compound & space group & functional & formation energy [eV/atom] & observed \\
\hline
Sc$_{3}$Pd$_{3}$GeAs$_{2}$ & P$\bar{6}$2m, no. 189 & DFT-r2SCAN & -1.15 & - \\
ordered RaW$_{0.5}$Mo$_{0.5}$O$_{3}$ & I4/mmm, no. 139 & r2SCAN+U & -2.60 & - \\
RbMgCl3 & P63/mmc & r2SCAN+rVV10 & -2.31 & - \\
Cd$_{2}$HgSeTe$_{2}$ & I$\bar{4}$m2, no. 119 & DFT-PBE & -0.42 & - \\
Zr$_{2}$SiSb$_{3}$ & P$\bar{4}$m2, no. 115 & DFT-r2SCAN & -0.63 & - \\
α-MgCl2 & R-3m & r2SCAN+rVV10 & -2.23 & formation enthalpy -641.7 kJ/mol, or -2.217 eV/atom (298 K, reviewed thermochemical data) \\
Cd2SeCl2 & P-3m1 & r2SCAN+D4 & -1.11 & - \\
RaZr4S8 & P2/m & DFT-r2SCAN & -1.94 & - \\
AgCuSn$_{3}$ & P3m1, no. 156 & DFT-PBEsol & 0.06 & - \\
CsZnAs & Cmcm, no. 63 & r2SCAN+rVV10 & -0.45 & - \\
ordered Ga$_{0.25}$Al$_{0.75}$N & I$\bar{4}$2m, no. 121 & DFT-r2SCAN & -1.37 & - \\
KAgLa2Se4 & R-3m & DFT-r2SCAN & -1.78 & - \\
Ca$_{26}$CrS$_{27}$ & I4/mmm, no. 139 & DFT-r2SCAN & -2.39 & - \\
ThRu2 & Fd-3m & DFT-r2SCAN & -0.30 & formation enthalpy -86.5 kJ/mol (by direct synthesis calorimetry) \\
Cs2CuAuCl6 & I4/mmm & r2SCAN+rVV10 & -1.41 & - \\
double perovskite Ba$_{2}$DySbO$_{6}$ & - & DFT-r2SCAN & -2.96 & - \\